Simulation summary

With DFT (r2SCAN), we obtain for Hf2ZrAu4Sn4 (space group I-42m) a modulus of the zirconium nuclear quadrupole coupling e²Qq/h of 1.96 MHz and a highest pure quadrupole resonance frequency of zirconium of 0.587 MHz. With EAM (force field), we obtain for MoW2Ta3 (space group Cmmm) a compression modulus of 231 GPa. With DFT (r2SCAN), we obtain for a (010)-oriented Ti6Ge5 surface (space group Ibam) (top layer a half layer of Ge, then Ti) a Δz of surface Ge (positive away from the slab center) of -0.44 Å. Calculations on MgH2 (space group Pbca) with DFT (r2SCAN) yield an avg. Bader charge (Mg) of 1.70 e and an avg. Bader charge (H) of -0.85 e. In the lab, AlYO3 (P63/mmc) shows a volume of 12.34 Å³/atom (diffraction). Calculations on YAP (AlYO3) with vdW-DF2 yield an average volume per atom of 11 Å³ per atom. With DFT (r2SCAN), we obtain for Ru5V2SiB2 (space group P4/mbm) a V-site Vzz of 3.56 ×10²¹ V/m², an EFG asymmetry (V) of 0.52, a modulus of the vanadium nuclear quadrupole coupling e²Qq/h of 4.48 MHz, a highest pure quadrupole resonance frequency of vanadium of 0.933 MHz, a Si-site Vzz of 2.48 ×10²¹ V/m² and an EFG asymmetry (Si) of 0.00. With r²SCAN+rVV10, we obtain for I41/amd Sn(110) on Pm-3m ScPt(111), fit 3 an interface separation energy of 2.51 J/m^2, a shortest distance across the interface of 2.77 Å and a contact potential difference of 0.161 eV. Calculations on YInSc2N4 (space group P2/m) with SG4 yield a compression modulus of 190 GPa. Calculations on Cd2SiGeN4 (space group I-4) ((1+1) SL) with DFT-PBEsol yield a harmonic average of the effective mass of holes over crystal directions of 1.054 m0. Calculations on RbLi2I3O9 (space group P21/c) with r²SCAN+SOC yield a spin-splitting energy ΔE (VB) of 0.00 meV, a valence-band spin-splitting constant of 0.00 eV Å, a spin splitting of the conduction band of 0.00 meV and a conduction-band spin-splitting constant α of 0.00 eV Å. With r²SCAN+U, we obtain for CrF3 (space group R-3c) (temperature: 300 K) a cubic force at classical thermal amplitudes (% of harmonic) of 17, a percentage share of four-phonon interactions in the scattering of heat-conducting phonons of 6 and a percentage contribution of tunneling to thermal conductivity of 3. With r²SCAN+rVV10, we obtain for CrCu2S4 (space group P-42m) a sliding barrier ΔE_slide of 6.53 meV/Å² and a barrier height for layer gliding (at the higher-barrier gap where there are two) of 6.53 meV/Å². Calculations on Hg2Cd3Te5 (space group I-4m2) with DFT-PBEsol yield a lowest q = 0 optical phonon frequency ν_opt (minus sign if imaginary) of 21.22 cm-1. Calculations on IrTlCs2I6 (space group Fm-3m) with r²SCAN+rVV10 shifted to the HSE06 gap yield a refractive index in the long-wavelength limit of 2.43, an electronic part of the relative permittivity (εel) of 5.91, a real refractive index (589 nm) of 2.92, an E_onset (direct absorption, α = 1/μm) of 2.30 eV, a computed absorption threshold measured from the band-gap energy of 0.05 eV and an E_onset (direct absorption, α = 10/μm) of 2.55 eV. With DFT (r2SCAN), we obtain for Al2Sr2Si3 (space group C2/m) (remark: metallic, and in good metals electrons carry most of the heat) a Pugh ratio (K/G) of 1.62, a longitudinal sound velocity vL of 5.69 km/s, a transverse sound velocity of 3.31 km/s, an average elastic wave velocity vm of 3.67 km/s, a ΘD of 376 K and a glass limit of κ_lat of 0.81 W/m·K. With r²SCAN+rVV10, we obtain for Zr2AsF2 (space group P-3m1) an average volume per atom of 16 Å³ per atom.